Simulation summary

Crystal; Space group; System; Theory; Remark; Result; experimental value
BiLaO₃; R-3, No. 148; evaluated at temperature T = 300 K; r²SCAN; -; "frequency below which heat is carried (50%) 41 cm-1; frequency below which heat is carried (90%) 268 cm-1"; -
Ga₂Ru₈TaZr₅; P2/m, No. 10; biaxial ε_∥ = +1.6%, (100) plane; HISS; -; density of states within about 0.4 eV of the Fermi level 0.240 states/eV per atom; -
ordered Ga₀.₄Al₀.₆P; R3m, No. 160; at 4 GPa; GGA-PBEsol; without LO-TO splitting; highest zone-center phonon frequency 483 cm⁻¹; -
AgPd₆Ba₂B; R-3m, No. 166; -; r²SCAN; -; states at the Fermi level 0.22 per eV per atom; -
TiNb3N4; Pm-3m; -; r²SCAN; -; "electrons per atom (filled shells, Ti 3d) 2.5; band centre from the Fermi level (filled shells, Ti 3d) -3.62 eV; electrons per atom (filled shells, Nb 4d) 3.5; band centre from the Fermi level (filled shells, Nb 4d) -4.55 eV; electrons per atom (filled shells, N 2p) 4.1; band centre from the Fermi level (filled shells, N 2p) -6.18 eV"; -
cobalt chromite spinel; -; -; r2SCAN+U; -; "largest atomic moment 2.48 μB; magnetisation 0.48 T; lead of parallel spins over the best other order -50 meV per magnetic atom"; saturation moment per atom = 0.0257 μB (spinel, 4 K)
FeCrB₃; Cmcm, No. 63; -; r²SCAN; -; "electrons per atom (filled shells, Cr 3d) 5.1; band centre from the Fermi level (filled shells, Cr 3d) -2.93 eV; electrons per atom (filled shells, Fe 3d) 6.7; band centre from the Fermi level (filled shells, Fe 3d) -3.01 eV; electrons per atom (filled shells, B 2p) 2.6; band centre from the Fermi level (filled shells, B 2p) -5.97 eV"; -
rock-salt LiF(100)/cubic Ge(111) interface, coincidence cell 3; -; -; r2SCAN+rVV10; -; "work of separation 0.262 J/m²; shortest distance across 2.06 Å; interface dipole -1.75 eV"; -
ScZrTi2As2; I4mm; (103) surface, ending in half a plane of As over Zr and, on the other side, ending in half a plane of As over Ti, As and Sc; r²SCAN; -; "mean surface energy 1.84 J/m²; mean tensile surface stress averaged over directions 1.3 N/m"; -
C₆H₁₆MgO₈; P2₁/c, No. 14; -; r2SCAN+rVV10; -; "field gradient Vzz (Mg) -0.48 ×10²¹ V/m²; field gradient's asymmetry (Mg) 0.75; quadrupole coupling size (Mg) 2.30 MHz; highest NQR line (Mg) 0.633 MHz"; -
KF; Fm-3m; -; SCAN; -; "isotropic shear modulus 18.2 GPa; isotropic Young's modulus 47.1 GPa; isotropic Poisson's ratio 0.290; elastic constant C11 82.2 GPa; elastic constant C12 14.8 GPa; elastic constant C13 14.8 GPa"; shear modulus = 16.4 GPa (single crystal, Voigt-Reuss-Hill average of single-crystal constants), Young's modulus = 41 GPa, Poisson's ratio = 0.28, C11 = 65.6 GPa (NaCl type, single crystal, 298 K), C12 = 14.27 GPa (single crystal, 298 K)
Ga₃YN₄; I-42m, No. 121; -; r²SCAN; -; theoretical band gap 2.1 eV; -
InAuMgCa; -; (110)-oriented film, about 12 Å thick, orientation given in the ordered crystal's axes, with cadmium in place of the outermost indium; HSE12s; doubtful; density of states within about 0.2 eV of the Fermi level 0.509 states/eV per atom; -
Hf4GaPN2; P-6m2; -; r²SCAN; -; states at Fermi level with spin-orbit coupling 0.30 per eV per atom; -
ordered Ba₁.₅Sr₀.₅MgTeO₆; R3m, No. 160; (0001) surface plane; r²SCAN; -; surface energy 1.2 J/m²; -
film of WN on AlN(0001); -; -; r2SCAN with HSE06 band edges; this method failed its lab check; "electron barrier 2.50 eV; hole barrier 3.11 eV"; -
Nb₂ZrZnO₈; P2, No. 3; point defect V(O), Wyckoff 2e, x = 0.28, y = 0.8, z = 0.81; DD-RSH-CAM; further charges may be stable; "transition level above valence band (+2/+1) 4.18 eV; transition level below conduction band (+2/+1) 1.63 eV; transition level above valence band (+1/0) 4.52 eV; transition level below conduction band (+1/0) 1.29 eV"; -
Ru₅VNb₂B₂; P4/mbm, No. 127; -; r²SCAN; -; formation energy -0.6 eV per atom; -
RbRuN₆H₁₈Cl₄O₈; R-3, No. 148; -; r2SCAN+rVV10 shifted to the HSE06 gap; -; "refractive index at long wavelengths 1.61; electronic permittivity 2.60; refractive index at 589 nm 1.63; birefringence at long wavelengths 0.002; birefringence at 589 nm 0.003; Abbe number 61"; -
AlCr5Se8; F-43m; (311) surface, ending in Se (out of 3 Se) over Se, Al, 2 Cr (out of 3 Cr) and Cr; r²SCAN; -; work function 4.9 eV; -
Ni₅Pt; P4/mmm, No. 123; (110) surface plane, 5.5 Å thick film; r²SCAN; -; surface energy 2.4 J/m²; -
C₁₈H₂₀CuN₆O₁₀; P-1, No. 2; -; r2SCAN+rVV10; -; "hole mass (at 5° from [110]) 12 m_e; hole mass (at 18° from [1−10]) 20 m_e"; -
AgY₃N; Imma, No. 74; -; r²SCAN; -; "absorption of a small sphere in water (400 to 700 nm) 18 μm²/μm³; absorption of a small sphere in water (700 to 1350 nm) 8.2 μm²/μm³"; -
Rh₅PrP₂; Immm, No. 71; -; r2SCAN, harmonic; -; "lowest optical phonon at Γ (negative if imaginary) by r2SCAN 60 cm⁻¹; highest phonon at Γ without the LO shift by r2SCAN 423 cm⁻¹; lowest phonon among the waves that double the cell (negative if imaginary) by r2SCAN -28 cm⁻¹; most imaginary phonon (negative, or 0 if there is none) by r2SCAN -28 cm⁻¹; top of the phonon spectrum by r2SCAN 423 cm⁻¹"; -
barium disulfide; Immm, No. 71; biaxial ε_∥ = +1.2%, (010) plane; MACE-MPA-0+D3(BJ) (machine-learned potential); -; volume 31 Å³ per atom; unstrained BaS2 (C2/c): volume = 29.04 Å³/atom (diffraction)
Ti₂LiN₃; C2/c, No. 15; (10-1) surface plane; r²SCAN; -; surface ionization energy 4.9 eV; -
ZrFe4Si2; P42/mnm; -; rMS-RPBEl; -; net magnetic moment 0.6 μB per atom; -
Al₅Ba₃; P6₃/mmc, No. 194; point defect Ga(Al) (3-fold site), 1 out of 20; MS-B86bl; -; density of states within about 0.4 eV of the Fermi level 0.433 states/eV per atom; -
barium monoferrite (Fe₂BaS₄); I4/m, No. 87; -; HSE03; -; volume 24 Å³ per atom; -
Cd₂Au₂Ba₃As₄; P-3m1, No. 164; same cell size and shape as Ba₃Au₂Zn₂As₄; GGA-PBEsol; -; lowest optical phonon at the zone centre (negative if imaginary) 33.05 cm⁻¹; -
BiIn₂As; P-4m2, No. 115; -; GGA-PBEsol; -; bulk modulus 44 GPa; -
CuFeHfSc; P4mm, No. 99; -; r²SCAN; -; "quadrupole coupling size (Hf) 730 MHz; highest NQR line (Hf) 156 MHz; field gradient Vzz (Fe) 1.85 ×10²¹ V/m²; field gradient's asymmetry (Fe) 0.00; field gradient Vzz (Cu) -2.10 ×10²¹ V/m²; field gradient's asymmetry (Cu) 0.00"; -